Simulation summary

Formula, Symmetry, Case, Functional, Remark, Result, experiment
orthorhombic NaCa2AlSe4, Pmn21, -, DFT (r2SCAN), without LO-TO splitting, top optical phonon 358 cm-1, -
L12 FePd3, -, at 7.5 GPa, hybrid DFT (HSE06), -, net moment 1.15 μB/atom, FePd3 (Pm-3m) at ambient pressure: saturation moment per atom = 1.147 μB (experimental moment per unit cell)
orthorhombic La3Cu2Zn3, Cmcm, -, DFT (r2SCAN), -, nearest neighbours (Cu–Zn) 2.52 Å; nearest neighbours (La–Cu) 2.99 Å; nearest neighbours (La–Zn) 3.02 Å, -
rhombohedral CaBi2O3(TeO3), R3, -, DFT (r2SCAN), -, bulk over shear modulus 3.64; longitudinal sound speed 2.87 km/s; transverse sound speed 1.29 km/s; mean sound speed 1.45 km/s; Debye temperature 172 K; minimum lattice thermal conductivity 0.48 W/(m K), -
orthorhombic GeSe2 (010), Ibam, "top layer Se, then Ge, from the bulk band edges", hybrid DFT (HSE06), -, surface ionization energy 6.35 eV, -
orthorhombic YCrSi2, Cmcm, -, DFT (r2SCAN), -, plasma frequency 2.37 eV; rms Fermi velocity 3.68 ×10⁵ m/s; resistivity times mean free path 36.0 ×10⁻¹⁶ Ω m²; lowest plasma frequency 1.53 eV; highest plasma frequency 2.98 eV; resistivity times mean free path along best axis 25.2 ×10⁻¹⁶ Ω m², -
tetragonal DySF, P4/nmm, -, an optimally tuned hybrid, 4f levels left out, theoretical band gap 2.72 eV, -
Ca3Y4S8, C2/m, -, DFT (r2SCAN), -, elastic constant (C46) -0.2 GPa, -